r2SCAN+U gives cubic Cl3 Fe1 Mn7 O10 (Fm-3m, cubic) a bulk modulus of 136 GPa. r2SCAN meta-GGA gives the (110) surface plane of tetragonal Ca4ScZn5 intermetallic (P4/mmm, tetragonal) (Ca4ScZn5 termination above Ca4ScZn5) a tensile surface stress averaged over directions of 0.7 N/m. r2SCAN+rVV10 with HSE06 band edges gives the F_Te defect in α-As2Te3 (Wyckoff 4i, x = 0.28, y = 0, z = 0.34, growth conditions giving the defect its lowest formation energy) a formation energy with Fermi level in mid gap of 0.88 eV. r2SCAN meta-GGA gives orthorhombic Zr2CoAu intermetallic (Amm2, orthorhombic) a Neel temperature of 210 K, a mean field temperature of 332 K, a Curie Weiss temperature of 175 K, a magnon bandwidth of 194 meV and a fastest magnon speed of 43 km/s. r2SCAN meta-GGA predicts that Ta2VCr3 (R-3m) has a permittivity at 633 nm (ε1) of 12 and a permittivity at 633 nm (ε2) of 47. r2SCAN meta-GGA predicts that a dilute Ga solute in α-Ta2C (remark: it replaces Ta; with a chemical potential of -0.64 eV for the replaced atom) has a heat of solution from its element of 2.17 eV. r2SCAN meta-GGA predicts that Na4UO2(CO3)3 (Cc) has a volume of 13 Å³ per atom. Measurements on it find a volume of 12.68 Å³/atom (298 K, diffraction). r2SCAN meta-GGA gives monoclinic Pd4Ag2Au3 intermetallic (C2/m, monoclinic) an interband ε2 (3 eV) of 10 and an interband ε2 (5 eV) of 4.9. r2SCAN+rVV10 shifted to the HSE06 gap predicts that hexagonal Ce1 Cl4 H2 Pr1 (P-6m2, hexagonal) (remark: 4f levels left out) has an onset of direct absorption at 1 per μm of 4.34 eV, a calculated onset above band gap of 0.02 eV, a direct absorption at 589 nm of 0.00 per μm and an efficiency of an ideal solar cell 0.5 μm thick by direct absorption of 0.0 %. r2SCAN meta-GGA predicts that Sc2HfGe2 (P4/mbm) has a mean Bader basin volume (Sc) of 11.8 Å³, a mean Bader basin volume (Hf) of 21.7 Å³ and a mean Bader basin volume (Ge) of 26.5 Å³. HSE06 hybrid DFT predicts that monoclinic thallium promethium yttrium selenide Tl2PmYSe4 (P2/m, monoclinic) (remark: 4f levels left out) has a calculated least direct gap of 1.78 eV, a calculated band gap with spin-orbit coupling of 1.61 eV and a calculated least direct gap with spin-orbit coupling of 1.74 eV. GGA-PBEsol predicts that rhombohedral Be1 S3 Te2 Zn4 (R3m, rhombohedral) (biaxially strained by -1% in the (10-10) plane) (remark: without LO-TO splitting) has a highest zone-center phonon frequency of 511 cm⁻¹.